compound; space group; case; method; remark; theoretical VBM–CBM gap [eV]; measured
HfPd8Al2 intermetallic; Immm; (001) surface, film thickness 18.2 Å; r2SCAN meta-GGA; -; 0.0; -
CePtZn intermetallic; Pnma; -; DFT (PBEsol); -; 0.0; -
K3InNb2O8 (potassium indium niobium oxide); P-3m1; -; B3LYP+SOC; -; 6.1; -
Rb2ScPu3O12 (rubidium scandium plutonium oxide); C2; -; HSE06 hybrid DFT; -; 2.3; -
MnGeO2; Cmc2_1; -1% biaxial strain parallel to (010); HSE06 hybrid DFT; -; 2.5; -
KAlSe2 (potassium aluminum selenide); I4/mcm; -; HSE06 hybrid DFT; -; 3.9; -
Sn4In7Cd4CoAs16; I-4; -; HSE06 hybrid DFT; -; 0.0; -
SrSiTeO6; P312; -; HSE06 hybrid DFT; -; 5.6; -
ScAgS2 (scandium silver sulfide); P-42_1m; with the lattice vectors of ScAgSe2; DD-r2SCANH; -; 1.7; -
KLi2OsBr8 (potassium lithium osmium bromide); P-1; -; HSE06 hybrid DFT; -; 1.1; -
Cs2Li2TiO4 (cesium lithium titanium oxide); P-1; -; GW (G₀W₀@r2SCAN); -; 6.5; -
germanium diselenide (GeSe2); Fd-3m; -; HSE06 hybrid DFT; -; 0.0; GeSe2 (amorphous): optical gap 2.2 eV (optical absorption)
Sb2P4O13; C2/c; -; HSE06 hybrid DFT; -; 6.0; -
Ba2CuMnAl2F14; C2/c; -; r2SCAN+U; -; 1.6; -
BaAgSb (barium silver antimonide); R3m; -; HSE06 hybrid DFT; -; 0.4; -
W2Se3Te; P2/m; -; sX-LDA; -; 1.0; -
Sr2VS4 (strontium vanadium sulfide); Pnn2; -; r2SCAN+rVV10; -; 0.3; -
Ag2GaBi intermetallic; R-3m; -; r2SCAN meta-GGA; -; 0.0; -
defect stannite zinc gallium selenide; -; -; r2SCAN+rVV10; -; 1.6; band gap 2.32 eV (defective stannite, single crystal, 298 K, optical absorption)
SrTaBr7 (strontium tantalum bromide); P2_1/m; -; DFT-LDA; doubtful: the cells may differ in a second way, such as a distortion that only some of them made, so their differences needn't come from the stated change; 1.1; -
SrSi7P10; P1; -; DD-r2SCANH with spin-orbit coupling; -; 1.4; -
Fe3S4; P-1; -; HSE06 hybrid DFT; -; 0.0; -
Ba4TiRuO8 (barium titanium ruthenium oxide); Cmmm; -; HSE06 hybrid DFT; -; 1.7; -
Al4NP3; Amm2; -; HSE06 hybrid DFT; -; 0.4; -